{"formula": "KFeO2", "sg": "Pbca", "xc": "BLYP", "spin contribution to the Fe magnetic moment [Bohr magnetons]": 3.22, "experiment": "ordered moment 3.91 μB (for Fe, neutron powder diffraction)"}